Simulation summary

Ba3GaN3 in P63/m / DFT-r2SCAN / elastic stiffness constant C11 66.8 GPa / elastic stiffness constant C12 20.4 GPa / elastic stiffness constant C13 37.6 GPa / elastic stiffness constant C33 91.8 GPa / elastic stiffness constant C44 22.9 GPa
Y4PtBi in P21/m / DFT-r2SCAN / elastic stiffness constant C11 90.4 GPa / elastic stiffness constant C12 29.5 GPa / elastic stiffness constant C13 45.2 GPa / elastic stiffness constant C22 87.6 GPa / elastic stiffness constant C23 43.3 GPa / elastic stiffness constant C33 122 GPa
ordered ScSe0.8S0.2 in I4/m / DFT-r2SCAN / elastic stiffness constant C11 166 GPa / elastic stiffness constant C12 51.1 GPa / elastic stiffness constant C13 32.8 GPa / elastic stiffness constant C33 212 GPa / elastic stiffness constant C44 35.9 GPa / elastic stiffness constant C66 44.8 GPa
FeSeS in P2/m / DFT-r2SCAN / elastic stiffness constant C44 88.2 GPa / elastic stiffness constant C55 118 GPa / elastic stiffness constant C66 122 GPa / elastic stiffness constant C15 13.6 GPa / elastic stiffness constant C25 0.1 GPa / elastic stiffness constant C35 -5.4 GPa
C12H10BiBr3N2 in P-1 / r2SCAN+rVV10 / elastic stiffness constant C44 3.9 GPa / elastic stiffness constant C55 3.4 GPa / elastic stiffness constant C66 40.3 GPa / elastic stiffness constant C14 2.6 GPa / elastic stiffness constant C15 0.7 GPa / elastic stiffness constant C16 44.4 GPa
Fe2Pt2Cu3 in C2/m / DFT-r2SCAN / elastic stiffness constant C11 286 GPa / elastic stiffness constant C12 179 GPa / elastic stiffness constant C13 132 GPa / elastic stiffness constant C22 217 GPa / elastic stiffness constant C23 159 GPa / elastic stiffness constant C33 246 GPa
copper chromium thiophosphate in P21/c / r2SCAN+rVV10 / elastic stiffness constant C44 9.3 GPa / elastic stiffness constant C55 8.8 GPa / elastic stiffness constant C66 45.3 GPa / elastic stiffness constant C15 0.2 GPa / elastic stiffness constant C25 -1.2 GPa / elastic stiffness constant C35 -0.7 GPa
La4MgTi3O12 in P-1 / r2SCAN+U / elastic stiffness constant C24 15.5 GPa / elastic stiffness constant C25 4.8 GPa / elastic stiffness constant C26 -7.6 GPa / elastic stiffness constant C34 -0.5 GPa / elastic stiffness constant C35 -7.1 GPa / elastic stiffness constant C36 3.2 GPa
AgIn in Pmmn / DFT-r2SCAN / elastic stiffness constant C44 15.1 GPa / elastic stiffness constant C55 1.7 GPa / elastic stiffness constant C66 7.9 GPa
SrPbHgO2Cl2 in Cm / DFT-r2SCAN / elastic stiffness constant C11 74.1 GPa / elastic stiffness constant C12 36.7 GPa / elastic stiffness constant C13 26.9 GPa / elastic stiffness constant C22 70.7 GPa / elastic stiffness constant C23 29.6 GPa / elastic stiffness constant C33 59.2 GPa
NiGaAlO4 in Imma / r2SCAN+U / elastic stiffness constant C11 360 GPa / elastic stiffness constant C12 106 GPa / elastic stiffness constant C13 179 GPa / elastic stiffness constant C22 386 GPa / elastic stiffness constant C23 160 GPa / elastic stiffness constant C33 332 GPa
Y2Mo2O7 in I41/a / r2SCAN+U / elastic stiffness constant C11 315 GPa / elastic stiffness constant C12 145 GPa / elastic stiffness constant C13 129 GPa / elastic stiffness constant C33 321 GPa / elastic stiffness constant C44 88.5 GPa / elastic stiffness constant C66 103 GPa
defect chalcopyrite HgGa2Se4 in I-4 / r2SCAN+rVV10 / elastic stiffness constant C11 59.0 GPa / elastic stiffness constant C12 27.1 GPa / elastic stiffness constant C13 35.2 GPa / elastic stiffness constant C33 59.3 GPa / elastic stiffness constant C44 31.7 GPa / elastic stiffness constant C66 27.7 GPa
Y6CrGe2S14 in P1 / DFT-r2SCAN / elastic stiffness constant C24 -0.2 GPa / elastic stiffness constant C25 3.0 GPa / elastic stiffness constant C26 -1.9 GPa / elastic stiffness constant C34 0.5 GPa / elastic stiffness constant C35 -1.9 GPa / elastic stiffness constant C36 1.0 GPa
pyrite-type gold diantimonide / DFT-r2SCAN / elastic stiffness constant C11 133 GPa / elastic stiffness constant C12 55.7 GPa / elastic stiffness constant C44 24.7 GPa
GeNF in Cmc21 / r2SCAN+rVV10 (remark: elastically unstable) / elastic stiffness constant C44 37.3 GPa / elastic stiffness constant C55 97.6 GPa / elastic stiffness constant C66 -11.4 GPa
Na2ZnBr4 in Pnma / r2SCAN+rVV10 / elastic stiffness constant C44 8.4 GPa / elastic stiffness constant C55 8.5 GPa / elastic stiffness constant C66 6.7 GPa
CdGa4Bi4S in R3m / r2SCAN+rVV10 / elastic stiffness constant C11 84.1 GPa / elastic stiffness constant C12 31.3 GPa / elastic stiffness constant C13 25.5 GPa / elastic stiffness constant C33 90.5 GPa / elastic stiffness constant C44 19.6 GPa / elastic stiffness constant C14 -7.2 GPa
Ag2NiFeF7 in Imma / r2SCAN+U / elastic stiffness constant C11 145 GPa / elastic stiffness constant C12 73.9 GPa / elastic stiffness constant C13 57.0 GPa / elastic stiffness constant C22 119 GPa / elastic stiffness constant C23 68.9 GPa / elastic stiffness constant C33 108 GPa
ZrAgGaAl in Pmmm / DFT-r2SCAN / elastic stiffness constant C44 70.9 GPa / elastic stiffness constant C55 69.4 GPa / elastic stiffness constant C66 77.4 GPa
V6AuSi in Pm-3 / DFT-r2SCAN / elastic stiffness constant C11 367 GPa / elastic stiffness constant C12 124 GPa / elastic stiffness constant C44 91.3 GPa
Ag9Ga2Sn in P4/mmm / DFT-r2SCAN / elastic stiffness constant C11 110 GPa / elastic stiffness constant C12 90.0 GPa / elastic stiffness constant C13 84.0 GPa / elastic stiffness constant C33 110 GPa / elastic stiffness constant C44 33.5 GPa / elastic stiffness constant C66 38.9 GPa
FePdIrO6 in P-31c / r2SCAN+U / elastic stiffness constant C11 324 GPa / elastic stiffness constant C12 152 GPa / elastic stiffness constant C13 140 GPa / elastic stiffness constant C33 227 GPa / elastic stiffness constant C44 115 GPa / elastic stiffness constant C15 -2.3 GPa
barium tellurite in P21/m / DFT-r2SCAN / elastic stiffness constant C46 8.5 GPa
PdPS4 in P-1 / r2SCAN+rVV10 / elastic stiffness constant C45 -6.9 GPa / elastic stiffness constant C46 9.1 GPa / elastic stiffness constant C56 -4.5 GPa
ScZr7 in Immm / DFT-r2SCAN / elastic stiffness constant C11 186 GPa / elastic stiffness constant C12 44.4 GPa / elastic stiffness constant C13 30.9 GPa / elastic stiffness constant C22 156 GPa / elastic stiffness constant C23 57.9 GPa / elastic stiffness constant C33 155 GPa
NbNiCuZn in F-43m / DFT-r2SCAN / elastic stiffness constant C11 217 GPa / elastic stiffness constant C12 165 GPa / elastic stiffness constant C44 96.7 GPa
Cu2OF2 in Fddd / DFT-r2SCAN / elastic stiffness constant C11 32.1 GPa / elastic stiffness constant C12 54.7 GPa / elastic stiffness constant C13 17.5 GPa / elastic stiffness constant C22 142 GPa / elastic stiffness constant C23 40.6 GPa / elastic stiffness constant C33 98.5 GPa
BaNiFeF7 in Cc / r2SCAN+U / elastic stiffness constant C11 129 GPa / elastic stiffness constant C12 39.3 GPa / elastic stiffness constant C13 42.5 GPa / elastic stiffness constant C22 105 GPa / elastic stiffness constant C23 54.2 GPa / elastic stiffness constant C33 87.9 GPa
AgPtTeO6 in C2/c / DFT-r2SCAN / elastic stiffness constant C11 252 GPa / elastic stiffness constant C12 128 GPa / elastic stiffness constant C13 67.1 GPa / elastic stiffness constant C22 279 GPa / elastic stiffness constant C23 65.6 GPa / elastic stiffness constant C33 112 GPa
Sr2ScSbO6 in P21/c / DFT-r2SCAN / elastic stiffness constant C44 93.3 GPa / elastic stiffness constant C55 93.1 GPa / elastic stiffness constant C66 78.5 GPa / elastic stiffness constant C15 -2.5 GPa / elastic stiffness constant C25 0.7 GPa / elastic stiffness constant C35 0.9 GPa
zircon erbium vanadate / DFT-r2SCAN / elastic stiffness constant C11 274 GPa / elastic stiffness constant C12 54.9 GPa / elastic stiffness constant C13 93.5 GPa / elastic stiffness constant C33 336 GPa / elastic stiffness constant C44 51.3 GPa / elastic stiffness constant C66 21.0 GPa [expt.: C11 = 256.6 GPa (Brillouin scattering), C12 = 53 GPa (Brillouin scattering), C13 = 79 GPa (Brillouin scattering), C33 = 313 GPa (Brillouin scattering), C44 = 50.1 GPa (Brillouin scattering), C66 = 17.7 GPa (Brillouin scattering)]